## ZrZn22 (Fd-3m, Z = 8, diffraction)
Measured results
cell volume: 2805 Å³

## Cu2OSeO3 (cubic P2_13, P213, Z = 8, 10 K, synchrotron X-ray powder diffraction)
Measured results
cell volume: 707.6 Å³

## Ca11Si4SO18 (I-4m2, 68 atoms per cell, diffraction)
Measured results
cell volume: 964.4 Å³

## C12H26Cl4N2O2Pt (P-1, Z = 1, 293 K, diffraction)
Measured results
cell volume: 507.4 Å³

## Sr5Bi3 (Mn5Si3 type, P63/mcm, 16 atoms per cell)
Measured results
cell volume: 616 Å³

## Hf6CoSb2 (P-62m, Z = 1, polycrystal, powder XRD)
Measured results
cell volume: 184.1 Å³

## Cs2P4Pd3O14 (Cmc21, 92 atoms per cell, 298 K, diffraction)
Measured results
cell volume: 1541 Å³

## UI4O15 (Pbcn, Z = 4, 193 K, diffraction)
Measured results
cell volume: 1334 Å³

## MgCO3 (G0_1 type, R-3c, hexagonal axes, 30 atoms per cell)
Measured results
cell volume: 273.2 Å³

## UMn4Al8 (I4/mmm, Z = 2, diffraction)
Measured results
cell volume: 394.5 Å³

## ZrAl3 (Pm-3m, 4 atoms per cell)
Measured results
cell volume: 67.92 Å³

## Li6GdB3O9 (P21/c, Z = 4, diffraction)
Measured results
cell volume: 769.9 Å³

## BaMnGaF7 (C2/c, 80 atoms per cell, 293 K, diffraction)
Measured results
cell volume: 1076 Å³

## RbVCu2S4 (Ama2, 32 atoms per cell, 293 K, diffraction)
Measured results
cell volume: 726.7 Å³

## ZnSe (zincblende, F-43m, 8 atoms per cell, 298 K)
Measured results
cell volume: 181.4 Å³

## K3Ta2AsSe11 (Cc, 68 atoms per cell, diffraction)
Measured results
cell volume: 1889 Å³